Computed values

## cinnabar (mercury sulfide)
r2SCAN+rVV10 results
orientation-averaged linear expansion coefficient α(300 K): 17.5 ×10⁻⁶ K⁻¹
Grüneisen parameter γ at 300 K: 0.79
thermal pressure slope α$_{V}$·K$_{T}$ at 300 K: 1.3 MPa/K
zero-point volume expansion: 0.19 % of volume
V(300 K): 24.20 Å³/atom
density at 300 K: 7.98 g/cm^3
measured: linear thermal expansion coefficient 18.1 10⁻⁶/K (trigonal, in the basal plane, 293 to 473 K), volume 23.55 Å³/atom (diffraction), density 8.1 g/cm³ (cinnabar)

## monoclinic Ag$_{7}$ZnAl$_{4}$ in C2/m
r²SCAN results
ε$_{1}$ at 633 nm: -11
ε$_{2}$ at 633 nm: 19

## trigonal TaW$_{4}$Mo in P$\bar{3}$m1, (11$\bar{2}$0) facet, slab thickness = 11.2 Å
r2SCAN+D3(BJ)-ATM+SOC results
work function φ: 4.78 eV

## La4Si2Sb in I-42d
r²SCAN results
cell volume per atom: 30.4 Å³/atom

## Mn4BiAs2 in P63/mmc
r²SCAN results
B$_{0}$: 57 GPa

## monoclinic CoTi$_{4}$Te$_{8}$ in C2/m
r2SCAN+rVV10 results
plasma frequency ω$_{p}$: 1.97 eV
root-mean-square Fermi velocity: 2.82 ×10⁵ m/s
λ × ρ$_{0}$: 37.7 ×10⁻¹⁶ Ω m²
lowest plasma frequency ω$_{p}$: 1.39 eV
maximum Drude plasma frequency: 2.36 eV
resistivity–mean free path product along the best axis: 26.7 ×10⁻¹⁶ Ω m²

## hexagonal NaSm$_{3}$GeS$_{7}$ in P6$_{3}$
HSE results
high-frequency dielectric constant ε$_{∞}$: 6.24
index of refraction: 2.50
n$_{max}$ − n$_{min}$: 0.039
electronic zero-frequency reflectivity R(0): 0.183
electronic part of the polarisability (α$_{el}$): 39.4 Å³ per formula unit

## tetragonal CoCrGeO$_{6}$ in P4$_{2}$nm
r2SCAN+U results
Cr quadrupolar coupling magnitude: 23.1 MHz
maximum chromium nuclear quadrupole resonance (NQR) frequency: 13.0 MHz
EFG V$_{zz}$ (Ge): -2.09 ×10²¹ V/m²
EFG asymmetry parameter η at the Ge site: 0.78
Ge quadrupolar coupling magnitude: 9.91 MHz
maximum germanium nuclear quadrupole resonance (NQR) frequency: 1.57 MHz